crystal, space group, system, functional, remark, result, observed
Al1 In1 P2, P3m1, +1.6% biaxial strain in the (0001) plane, PBE, -, computed smallest direct gap 1.508 eV, "In0.5Al0.5P (zincblende random alloy, F-43m): smallest direct gap = 2.6 eV (film, low-temperature optical absorption)"
Li5 Si2 Sr1, R-3m, -, r²SCAN, -, volume 18.2 Å³/atom, -
cubic ceria, -, -1% biaxial strain in the (001) plane, LAK, -, "energy relative to the unstrained cell 4.035 meV/atom; mean in-plane stress, positive in tension -4.016 GPa", -
Ba2Co2O5, Pmn21, -, r2SCAN+U, -, density 5.50 g/cm³, -
Hg1 O2 Sr1, R-3m, -, r²SCAN, -, computed Kane energy of the transition across the least direct gap 0.00 eV, -
epsilon-hafnium dihydride, I4/mmm, -0.8% biaxial strain in the (001) plane, r²SCAN, -, phonon-limited resistivity at 300 K 14.8 μΩ cm, -
4H-tin diselenide, -, -, HSE06, -, computed least direct gap 1.18 eV, "SnSe2 (CdI2 type (C6), P-3m1): smallest direct gap = 1.62 eV (direct transition, optical absorption)"
lithium tungstate (Li2WO4), C2/c, -, r²SCAN, -, density 4.42 g/cm³; energy above competing phases 43 meV/atom; cohesive energy 5.59 eV/atom, -
Mo1 N2 W1, P3m1, -, PBEsol, doubtful: it includes the strain energy of another functional's geometry, formation energy -0.27 eV/atom, -
Cr1 Mo2 P1, I-42m, -, PBE, -, net magnetic moment 0.00 μB/atom, -
cubic lithium antimonide, -, +1.6% uniaxial strain along [110], PET-OMat-S+D3(BJ) (machine-learned potential), -, volume 16.2 Å³/atom, unstrained Li3Sb (Fm-3m): volume = 17.75 Å³/atom (diffraction)
NdRe2Si2, Imma, -, r²SCAN, -, formation energy -0.58 eV/atom, -